| compound | symmetry | method | result | experiment |
|---|---|---|---|---|
| NaYS2 | R-3m | DFT-LDA | lowest q = 0 optical phonon frequency ν_opt (minus sign if imaginary) 136.5 cm⁻¹; linear CTE α_avg (300 K) 16.04 ×10⁻⁶ K⁻¹; linear thermal expansivity normal to the c-axis at 300 K 11.68 ×10⁻⁶ K⁻¹; linear expansion coefficient α∥c at 300 K 24.76 ×10⁻⁶ K⁻¹; overall Grueneisen parameter (T = 300 K) 1.390; molar heat capacity at constant pressure and 300 K 94.20 J/(mol K) | - |
| strontium nitride chloride (Sr2NCl) | #166 | DFT (PBEsol) | lowest q = 0 optical phonon frequency ν_opt (minus sign if imaginary) 108.6 cm⁻¹; linear CTE α_avg (300 K) 16.25 ×10⁻⁶ K⁻¹; linear thermal expansivity normal to the c-axis at 300 K 14.65 ×10⁻⁶ K⁻¹; linear expansion coefficient α∥c at 300 K 19.45 ×10⁻⁶ K⁻¹; overall Grueneisen parameter (T = 300 K) 1.515; molar heat capacity at constant pressure and 300 K 94.64 J/(mol K) | - |
| orthorhombic iron disulfide (FeS2) | - | DFT (PBEsol) | lowest q = 0 optical phonon frequency ν_opt (minus sign if imaginary) 209.0 cm⁻¹; linear CTE α_avg (300 K) 7.185 ×10⁻⁶ K⁻¹; overall Grueneisen parameter (T = 300 K) 1.457; molar heat capacity at constant pressure and 300 K 60.90 J/(mol K); S at 298.15 K 50.61 J/(mol K) | heat capacity = 62 J/(mol K) (marcasite), standard entropy = 53.9 J/(mol K) (marcasite, 298 K); FeS2 (Pa-3): linear thermal expansion coefficient = 8.3 10⁻⁶/K (283 to 338 K, precision X-ray powder diffraction), Grüneisen parameter = 1.47 (298 K, from measured expansion, compressibility, heat capacity) |
| GaIn3Sb4 | #215 | DFT (PBEsol) | lowest q = 0 optical phonon frequency ν_opt (minus sign if imaginary) 37.36 cm⁻¹; linear CTE α_avg (300 K) 5.703 ×10⁻⁶ K⁻¹; overall Grueneisen parameter (T = 300 K) 0.631; molar heat capacity at constant pressure and 300 K 193.44 J/(mol K); S at 298.15 K 344.64 J/(mol K) | - |